SbTeO (space group I4/mmm) was studied in DFT-HSE06, where its volume equals 22 Å3/atom.
Within DFT-r2SCAN, SrLa2IrO6 (space group P21/c) (remark: has imaginary modes) is found to have a frequency of the most unstable phonon mode of -54 cm^-1 and a phonon cut-off frequency ν_max of 641 cm^-1.
HoP5 (space group P21/m) was studied in DFT-r2SCAN (remark: 4f levels left out), where its energy above the convex hull equals 0.0 meV per atom and its D_calc equals 4.39 g/cc.
HfAl4C4 (space group R-3m) was studied in DFT-r2SCAN, where its D_calc equals 5.27 g/cc, its E_hull (compound itself excluded from the hull) equals 28 meV per atom and its cohesive energy per atom equals 6.08 eV atom⁻¹.
CaCu2Sn2 (space group I4/mmm) was studied in DFT-HSE06, where its average DOS within approximately ±0.2 eV of the Fermi level equals 0.280 states/eV per atom.
Within r2SCAN+rVV10, PbS2(10-10) (space group P-3m1) is found to have a surface formation energy of 0.2 J m-2.
Cs3RbAg2F9 (space group P-3m1) was studied in DFT-r2SCAN, where its number of 2p electrons per fluorine atom in filled states equals 5.7 and its VBM-referenced center of mass of the occupied F 2p partial DOS equals -2.81 eV.
Within DFT-r2SCAN, non-crystalline SiPYOx (Si:P:Y = 63:25:12) (remark: a learned potential made the glass) is found to have a static dielectric constant ε0 of 4.972.
A missing gold atom (VAu) in Y3Au3Sb4 (space group I-43d) was studied in r2SCAN with HSE06 band edges, where its charge-state transition level (-1/0) referenced to the VBM equals 0.01 eV and its charge-state transition level (-1/0) under the CBM equals 0.96 eV.
TiGaSi (space group Cmcm) was studied in DFT-r2SCAN, where its magnetization M equals 0.0 μB/atom.
Within DFT-PBEsol, KInH(11-20) (space group R-3m) (film thickness 5.1 Å) is found to have a surface ionization potential of 2.7 eV.
Pt6Cu5 (space group P-1) was studied in DFT-r2SCAN, where its total DOS at the Fermi energy calculated with SOC equals 0.73 per eV per atom and its binding energy per atom relative to free atoms (SOC included) equals 4.69 eV atom⁻¹.
Within r2SCAN+rVV10, Cd2Zn2Te3Se (space group C2) (remark: without LO-TO splitting) is found to have a highest Γ-point phonon frequency of 203 cm^-1.
Within DFT-r2SCAN, Rb2AgCuTe2 (space group P-6m2) (constrained to the K2AgCuTe2 lattice) is found to have a mean nearest-neighbor separation of 2.991 angstrom and a mean distance d_avg of the 12 nearest atoms from the Rb site of 3.631 angstrom.
Within DFT-r2SCAN, PtSn4 (space group P4/nbm) is found to have a principal component of the electric field gradient at the tin site of -5.06 ×10²¹ V/m² and a (Vxx − Vyy)/Vzz at the Sn site of 0.29.
Li3TlMg4F12 (space group Im-3) was studied in r2SCAN shifted to the HSE06 gap + SOC, where its RI (long-wavelength limit) equals 1.52, its ε∞ equals 2.32, its refractive index at 589 nm equals 1.54, its Abbe number equals 51, its direct absorption edge (α = 1 μm⁻¹) equals 6.48 eV and its computed energy difference ΔE (absorption onset minus band gap) equals 0.08 eV.
Within DFT-r2SCAN, Au5Zn7 (space group C2/m) is found to have a R at λ = 450 nm of 68 %, a R at λ = 550 nm of 71 %, a R at λ = 633 nm of 78 % and a R at λ = 650 nm of 78 %.
Pm-3m VRh3(110) on C2221 Y3TaO7(100), fit 2 was studied in r2SCAN+rVV10, where its shortest interatomic distance across the interface equals 1.85 angstrom and its potential step due to the interface dipole equals 1.74 eV.
Within r2SCAN shifted to the HSE06 gap, Ag2TaV2Se6 (space group C2/m) is found to have a computed energy difference ΔE (absorption onset minus band gap) of 0.14 eV, a direct absorption edge (α = 10 μm⁻¹) of 1.28 eV, a linear absorption coefficient (direct transitions, 589 nm) of 31 per μm and an ideal solar cell efficiency for a 0.5 μm thick absorber with direct absorption only of 23.6 %.
Within DFT-r2SCAN, Tb3CuSiS7 (space group P63) is found to have a mh* (ab plane) of 1.1 m_0 and a hole effective mass along the c axis of 4.4 m_0.
Within DFT-r2SCAN, YVO4 (space group Pbcn) (spin polarization neglected) is found to have a D_calc of 4.62 g/cc and a cohesive energy per atom of 6.59 eV atom⁻¹. As measured, YVO4 (I41/amd) has a density of 4.23 g/cm³ (single crystal, 300 K).
Within r2SCAN+rVV10, TbTe3 (space group Cmcm) is found to have a G of 25.2 GPa, an elastic modulus (E) of 64.0 GPa, a lateral contraction ratio ν of 0.27, a D_calc of 7.51 g/cc, a hydrostatic bulk modulus of 41.7 GPa and a Ranganathan–Ostoja-Starzewski anisotropy index of 2.0.
trigonal TiSe2(0001) on top of zinc-blende ZnTe(100), coincidence cell 2 was studied in r2SCAN+rVV10, where its shortest interatomic distance across the interface equals 2.55 angstrom and its potential step due to the interface dipole equals 0.246 eV.
Within PET-MAD-S 1.6 (machine-learned potential), In3GaSb4 (space group I-42m) (-1% axial strain in the [110] direction) is found to have a volume of 33 Å3/atom.
Mg2CdZnS4 (space group P3m1) was studied in DFT-r2SCAN, where its heat of formation equals -1.3 eV atom⁻¹.
Y2Pt2Ga3 (space group C2/m) was studied in DFT-r2SCAN, where its Y 4d contribution to N(EF) in states per eV per Y atom equals 0.84, its Pt 5d contribution to N(EF) in states per eV per Pt atom equals 0.26, its Ga 4s contribution to N(EF) in states per eV per Ga atom equals 0.042 and its Ga 4p contribution to N(EF) in states per eV per Ga atom equals 0.42.
Within PET-OMat-S+D3(BJ) (machine-learned potential), BaI2 (space group I4/mmm) is found to have a volume of 47 Å3/atom. In experiments on BaI2 (Pnma), the volume is 42.18 Å³/atom (diffraction).
Within DFT-r2SCAN, Ni5Cu5Zn2 (space group C2/m) is found to have a width of the energy range where the principal components of Re ε differ in sign of 0.00 eV and an average imaginary part of the interband relative permittivity (800–2500 nm) of 42.
RbLiTiO3 (space group Cmcm) was studied in DFT-r2SCAN, where its heat of formation equals -2.7 eV atom⁻¹.
Within HSEsol, WGe2(101) (space group I4/mmm) (film thickness 15.3 Å) is found to have a WF of 5.0 eV.
Within DFT-r2SCAN, Ga2SbP(101) (space group I-42d) (outermost layer half a plane of Ga, subsurface Sb) is found to have a surface formation energy of 0.9 J m-2.
Within r2SCAN+SOC, Rb2Sb2STe2Se (space group P1) is found to have a computed band-gap energy of 1.3 eV.